Calculated properties

Compound; Symmetry; Theory; Cell volume per atom [Å³ per atom]; lab value
TaRuN₂; No. 150; HSEsol+SOC; 10.7; -
Mg₃Ni; No. 136; revTPSS; 19.5; -
AuIn₅; No. 65; PBEsol; 23.5; -
galena (PbS); Fm-3m; PBEsol; 25.6; volume = 25.98 Å³/atom (200 K, diffraction)
Zr3Zn4Ga2; C2/m; r²SCAN; 17.1; -
ZrMnCoGe; F-43m; WC; 13.4; -
Pb₃O₂Br₂; No. 12; r²SCAN; 26.1; Pb3O2Br2 (Pnma): volume = 25.20 Å³/atom (diffraction)
SrSnSe2; Pmc21; PET-OMat-S (machine-learned potential); 30.4; -
B₄AlSb₃As₂; No. 44; r²SCAN; 18.1; -
Sr4PtAu3; Pmm2; r²SCAN; 28.7; -
YTa7O19; P-6c2; r²SCAN; 12.3; -
V₃S₅; No. 1; r²SCAN; 17.0; -
GdSbS; P4/nmm; r²SCAN; 24.3; -
Ba₃In₂O₆; No. 139; HSE06; 17.3; volume = 17.29 Å³/atom (diffraction)
SbB₃P₂As₂; No. 156; PBEsol; 15.4; -
Cu₂In₄SbAsTe₄; No. 21; r²SCAN; 30.8; -